{"compound": "rhombohedral Cu₃Mn₃S₈", "space_group": "R3̄m, #166", "method": "r2SCAN", "E_hull [meV/atom]": 23, "cohesive energy E_c [eV per atom]": 3.85, "DOS at E_F [per eV per atom]": 0.33, "unrenormalised electronic heat capacity coefficient [mJ/(mol K²)]": 10.9, "volumetric mass density [g cm⁻³]": 4.30}
{"compound": "orthorhombic AlErPd", "space_group": "Pnma, #62", "method": "r2SCAN", "E_hull [meV/atom]": 0.0, "DOS at E_F [per eV per atom]": 0.40, "unrenormalised electronic heat capacity coefficient [mJ/(mol K²)]": 2.82, "volumetric mass density [g cm⁻³]": 8.65}
{"compound": "MgMn6Ge6", "space_group": "Immm", "method": "r2SCAN", "E_hull [meV/atom]": 59, "cohesive energy E_c [eV per atom]": 3.54, "DOS at E_F [per eV per atom]": 0.35, "unrenormalised electronic heat capacity coefficient [mJ/(mol K²)]": 10.8, "volumetric mass density [g cm⁻³]": 6.74}
{"compound": "one-dimensional long-period superstructure Cu₃Pd", "space_group": "P4/mmm, #123", "method": "r2SCAN", "E_hull [meV/atom]": 0.0, "cohesive energy E_c [eV per atom]": 4.05, "DOS at E_F [per eV per atom]": 0.26, "unrenormalised electronic heat capacity coefficient [mJ/(mol K²)]": 2.44, "volumetric mass density [g cm⁻³]": 9.96, "observed": "Cu3Pd (disordered fcc (A1), Fm-3m): Sommerfeld coefficient 3.08 mJ/(mol K²)"}
{"compound": "monoclinic Mg₃Sr₂Zn₂", "space_group": "C2/m, #12", "method": "r2SCAN", "E_hull [meV/atom]": 17, "cohesive energy E_c [eV per atom]": 1.81, "DOS at E_F [per eV per atom]": 0.63, "unrenormalised electronic heat capacity coefficient [mJ/(mol K²)]": 10.29, "volumetric mass density [g cm⁻³]": 3.31}
{"compound": "L12 Al₃Yb", "method": "r2SCAN", "E_hull [meV/atom]": 0.0, "cohesive energy E_c [eV per atom]": 3.59, "DOS at E_F [per eV per atom]": 0.46, "unrenormalised electronic heat capacity coefficient [mJ/(mol K²)]": 4.32, "volumetric mass density [g cm⁻³]": 5.70, "formation energy with SOC [eV per atom]": -0.405, "observed": "Sommerfeld coefficient 40 mJ/(mol K²) (roughly, from the specific heat), density 5.683 g/cm³ (X-ray density), formation enthalpy -130 kJ/mol (powder, direct calorimetry)"}
{"compound": "orthorhombic Al₅Ca₂Pd₃", "space_group": "Ibam, #72", "method": "r2SCAN", "E_hull [meV/atom]": 63, "cohesive energy E_c [eV per atom]": 4.15, "DOS at E_F [per eV per atom]": 0.41, "unrenormalised electronic heat capacity coefficient [mJ/(mol K²)]": 9.7, "volumetric mass density [g cm⁻³]": 4.71}
{"compound": "YScTeS", "space_group": "R3m", "method": "r2SCAN", "E_hull [meV/atom]": 61, "cohesive energy E_c [eV per atom]": 5.13, "DOS at E_F [per eV per atom]": 0.12, "unrenormalised electronic heat capacity coefficient [mJ/(mol K²)]": 1.16, "volumetric mass density [g cm⁻³]": 5.28, "formation energy with SOC [eV per atom]": -1.787}